Computed values

| Crystal | Symmetry | System | Method | Remark | Result | observed |
|---|---|---|---|---|---|---|
| C | Fd-3m | P on C's site next to interstitial C | HSE | P_C–C_i(0) is lower with its parts further apart | complex binding energy (neutral pair from neutral constituents, positive = bound) 3.65 eV | - |
| Be2SSe | I-42d | - | HISS | - | theoretical band gap 4.12 eV | - |
| K2CoSiO4 | Pca21 | - | r2SCAN+U shifted to the HSE06 gap | - | photon energy at which the direct absorption coefficient reaches 1 μm⁻¹ 4.68 eV; theoretical optical absorption onset relative to E$_g$ 0.26 eV; photon energy at which the direct absorption coefficient reaches 10 μm⁻¹ 6.10 eV; α$_{dir}$(589 nm) 0.00 per μm; η$_{max}$ of an ideal 0.5 μm thick solar cell (direct transitions only) 0.0 % | - |
| Ni2In-type barium difluoride | - | - | TASK | - | theoretical direct gap E$_g$,dir 8.208 eV | BaF2 (Fm-3m): smallest direct gap 11.0 eV (far-UV reflectance) |
| ScCl3 | P21/c | at 8 GPa | HSE06+D3(BJ) | - | electron band mass 1.87 m₀ | - |
| K$_4$CdAs$_2$ | R$\bar{3}$m, rhombohedral | at 6 GPa | r²SCAN | - | electron band mass 0.28 m₀ | - |
| Nb4N5 | I4/m | -0.75% uniaxial strain along [100] | GGA-PBEsol | without LO-TO splitting | ω$_{max}$(Γ) 684 1/cm | - |
| indium gallium zinc oxide | P2/m, monoclinic | Ga-site vacancy complexed with a W-for-In substitution ($\mathrm{V_{Ga}}$–$\mathrm{W_{In}}$), an ordered alloy | PBE0 | W_In–v_Ga can rearrange into a lower defect; v_Ga can rearrange into a lower defect | complex binding energy ($\mathrm{W_{In}}^{2+}$ + $\mathrm{V_{Ga}}^{3-}$ -> ($\mathrm{W_{In}}$-$\mathrm{V_{Ga}}$)$^{-}$, positive = bound) 2.24 eV | - |
| Sc (0001)–1L SnS interface | - | - | r2SCAN+rVV10 with HSE06 band edges | the sheet didn't stay whole; this method failed a lab check: a barrier's change between two contacts, against spectra | electron barrier height 0.942 eV; hole barrier height 1.196 eV | - |
| Li$_2$Sc$_6$Sb$_3$Se$_6$ | P$\bar{3}$1m, trigonal | - | GGA-PBEsol | - | compression modulus 47 GPa | - |
| (1 0 0) In$_4$Se$_3$S$_2$ surface | C2/m, monoclinic | In-terminated, with Se beneath | r2SCAN+rVV10 | - | work function φ 4.97 eV | - |
| RhIr$_3$ | Cmmm, orthorhombic | - | BEEF-vdW | - | volume per atom 14.5 Å³/atom | - |
| In$_2$GaAlN$_4$ | R3m, rhombohedral | - | BLYP | doubtful: it includes the strain energy of another functional's geometry | ΔH$_f$ -0.28 eV/atom | - |
| CuW$_x$Mo$_{1-x}$O$_4$ (x = 0.5) | P$\bar{1}$, triclinic | random alloy | r²SCAN | - | ΔH$_f$ -1.72 eV/atom | - |
| La$_2$ON | R$\bar{3}$m, rhombohedral | - | r²SCAN | - | 11 component of the elastic stiffness tensor in Voigt notation 222 GPa; 12 component of the elastic stiffness tensor in Voigt notation 85.6 GPa; 13 component of the elastic stiffness tensor in Voigt notation 92.4 GPa; 33 component of the elastic stiffness tensor in Voigt notation 204 GPa; 44 component of the elastic stiffness tensor in Voigt notation 73.5 GPa; 14 component of the elastic stiffness tensor in Voigt notation 9.7 GPa | - |
| epsilon-Ti2N | P42/mnm | dilute Cu solute | r²SCAN | it replaces N | solution enthalpy at the solid solubility limit 2.93 eV; change in volume on solute incorporation 16.2 Å³ per solute atom | - |
| hexagonal NbN (10$\bar{1}$1)/Sr$_2$Sn (001) junction | - | - | r2SCAN+rVV10 | this method failed a lab check: work of separation | work of separation 1.57 J/m² | - |
| C14H14N2O5 | P-1 | - | r2SCAN+rVV10 | - | average atomic basin volume of carbon from Bader analysis 9.2 Å³; average atomic basin volume of hydrogen from Bader analysis 5.3 Å³; average atomic basin volume of oxygen from Bader analysis 16.0 Å³; average atomic basin volume of nitrogen from Bader analysis 14.8 Å³ | - |
| In$_4$AlN$_5$ | R3m, rhombohedral | - | LAK | doubtful: it includes the strain energy of another functional's geometry | ΔH$_f$ -0.36 eV/atom | - |
| LaAuGe$_2$ | Cmcm, orthorhombic | - | r²SCAN | - | ε$_2$ at 3 eV excluding the intraband (Drude) term 15; ε$_2$ at 5 eV excluding the intraband (Drude) term 7.2 | - |
| KSnO(PO4) | Pna21 | C on O's site, site 4a at 0.11 0.82 0.53 | r2SCAN with HSE06 band edges | - | ZPL energy for electron capture by the +2 charge state 3.27 eV; Franck–Condon shift for electron capture at charge +2 1.51 eV; average phonon energy ⟨ħω⟩ for electron trapping at a defect of charge +2 109 meV; classical activation energy for non-radiative electron capture by a centre of charge +2 0.51 eV; emission peak energy for radiative electron capture in charge state +2 1.76 eV; PL FWHM (300 K, electron capture, initial charge +2) 0.97 eV | - |
| NaZnInCl$_4$ | P2$_1$/m, monoclinic | - | r2SCAN + spin-orbit coupling | - | SOC-induced valence-band spin splitting 0.00 meV; valence-band spin-splitting constant 0.00 eV Å; conduction-band spin splitting 0.00 meV; conduction-band spin-splitting coefficient α 0.00 eV Å | - |
| LaAgOSe | P4/nmm | +2% uniaxial strain along [001], other dimensions held | GGA-PBEsol | doubtful | average high-frequency dielectric constant 7.851; long-wavelength index of refraction (isotropic average) 2.802 | - |
| TaZn$_2$Al | P4/mmm, tetragonal | - | r²SCAN | - | average interband ε₂ between 800 and 2500 nm 11 | - |